Calculated properties

r²SCAN predicts that Y3BO3N2 (space group R3m, #160) has a volume of 14.0 Å^3/atom.
PBEsol predicts that TlSe-type KInS2 has a volume of 24.7 Å^3/atom. When KInS2 (C2/c) is measured, the volume is 27.91 Å³/atom (diffraction).
HSE06 gives Nb5RuSi2 (space group P-4m2, #115) a volume of 15.7 Å^3/atom.
r²SCAN predicts that La3BeAlS7 (space group P63) has a volume of 22.5 Å^3/atom.
r²SCAN predicts that Rb3KZn2F9 (space group P-3m1) has a volume of 15.8 Å^3/atom.
PET-MAD-S 1.6 (machine-learned potential) predicts that Ge3Si3N8 (space group R3, #146) (+1.5% [0001] uniaxial strain) has a volume of 10.5 Å^3/atom.
PBEsol predicts that Ir3Zn (space group Imm2, #44) has a volume of 13.9 Å^3/atom.
MACE-MPA-0 (machine-learned potential) gives Sr2AuAsO6 (space group C2/m, #12) (+0.75% isotropic strain within the (010) plane) a volume of 14.0 Å^3/atom.
HSE06 gives Rb2TeO4 (space group I4/mmm, #139) a volume of 16.2 Å^3/atom.
r2SCAN+rVV10 gives Ba2CrTiSe6 (space group P-3m1) a volume of 25.2 Å^3/atom.
HSEsol predicts that Nb2Ru (space group I4/mmm, #139) has a volume of 16.0 Å^3/atom.
rMS-RPBEl predicts that Si5CGe4 (space group I-4m2, #119) (pressure: 6 GPa) has a volume of 17.9 Å^3/atom.